First-principles data

When lead hexafluorozirconate [Cmme, no. 67] is calculated with r2SCAN, the hole self-trapping energy is 0.92 eV and the self-trapped hole level depth is 2.51 eV.
We ran r2SCAN+rVV10 on cubic BaPtAs and found that its crystallographic density D$_x$ is 8.88 g/cm3, its formation energy ΔE$_{cp}$ relative to the most competing phases is -101 meV per atom, its cohesion energy is 4.95 eV/atom and its total density of states (TDOS) at E$_F$ is 0.29 per eV per atom.
We ran r2SCAN on TmPd2Ge2 [I4/mmm] and found that its crystallographic density D$_x$ is 9.80 g/cm3, its formation energy ΔE$_{cp}$ relative to the most competing phases is 17 meV per atom and its total density of states (TDOS) at E$_F$ is 0.47 per eV per atom.
When LiCo3Rh4 [P4/mmm] (compare: mixture) is calculated with BEEF-vdW against the same mixture, the reaction energy for formation from competing phases with the BEEF-vdW functional is 85 meV per atom.
We ran r2SCAN+rVV10 on Cs2SiS3 [C2/m] and found that its crystallographic density D$_x$ is 3.32 g/cm3, its formation energy ΔE$_{cp}$ relative to the most competing phases is -45 meV per atom and its cohesion energy is 3.96 eV/atom.
When fcc aluminum (pressure: 10 GPa) is calculated with PBEsol, the atomic volume is 15 Å³ per atom. Measurements on Al (Fm-3m) at ambient pressure find a volume of 16.60 Å³/atom (diffraction).
We ran PBEsol on the (11$\bar{2}$0) facet of GaAl$_2$P$_3$ [P3m1, no. 156] (thickness t = 7.7 Å) and found that its surface ionisation energy is 5.6 eV.
When Zn$_2$STe [P3m1, no. 156] ((0001) biaxial strain, ε = +3%) is calculated with PBEsol, the incompressibility is 50 GPa.
We ran the RPA on formation and cohesion (on PBEsol's orbitals) on Pd$_3$Zn$_4$ [R$\bar{3}$m, no. 166] and found that its compound formation energy from RPA total energies is -0.51 eV/atom and its cohesive energy in the random-phase approximation is 2.64 eV/atom.
We ran r2SCAN on NaNCO [R3m, no. 160] ((11$\bar{2}$0) biaxial strain, ε = -2%) and found that its lattice constant a is 3.526 Å, its c is 14.77 Å, its crystallographic density D$_x$ is 1.996 g/cm3, its mean distance to the closest neighbouring atom is 1.497 Å, its shortest center-to-vertex distance in the Na coordination polyhedron is 2.394 Å and its longest Na–neighbour distance in the first coordination sphere is 2.435 Å. In the lab, unstrained NaNCO (F5_1 type, R3m) shows a density of 1.937 g/cm³. In the lab, unstrained NaNCO (R3m) shows a = 3.576, c = 15.1 Å.
When hexagonal Y2O2S [P-3m1] is calculated with HSE06, the atomic volume is 16 Å³ per atom.
We ran r2SCAN+rVV10 on MoSi2P2Te2 [P-6m2] and found that its crystallographic density D$_x$ is 4.90 g/cm3, its formation energy ΔE$_{cp}$ relative to the most competing phases is 72 meV per atom and its cohesion energy is 4.19 eV/atom.